At the r²SCAN level, Cu2MnGaSe4 (space group I-4) shows a volume of 22.1 Å³/atom.
According to GGA-PBEsol, HfSi2O6 (space group C222) (at p = 5 GPa) has a volume of 16.2 Å³/atom.
At the r²SCAN level, Sc4TiAu5 (space group P4/mmm) shows a volume of 18.9 Å³/atom.
At the GGA-PBEsol level, InSn2 (space group Pnnm) shows a volume of 29.4 Å³/atom.
At the r²SCAN level, BaAg3In2 (space group Cmcm) shows a volume of 25.6 Å³/atom.
At the r²SCAN level, Zr5BiP2 (space group I4/mcm) shows a volume of 19.9 Å³/atom.
Measurements on unstrained AgAlSe2 (I-42d) find a volume of 23.83 Å³/atom (diffraction). According to MACE-MPA-0 (machine-learned potential), silver aluminum selenide (AgAlSe2) (space group P3m1) (ε_[1-100] = +1.5%, uniaxial) has a volume of 22.1 Å³/atom.
According to r²SCAN, GeSi4 (space group I-4m2) (at 1 GPa) has a volume of 20.4 Å³/atom.
According to GGA-PBEsol, Mg2PtAg (space group P4/mmm) has a volume of 16.6 Å³/atom.
At the HISS level, Ta5V5Ru2 (space group Pmma) (2 + 2 superlattice) shows a volume of 15.1 Å³/atom.
At the r²SCAN level, CaCuSn (space group Imm2) shows a volume of 22.1 Å³/atom.
According to r²SCAN+rVV10, Pt2CuSn4 (space group R-3m) has a volume of 21.0 Å³/atom.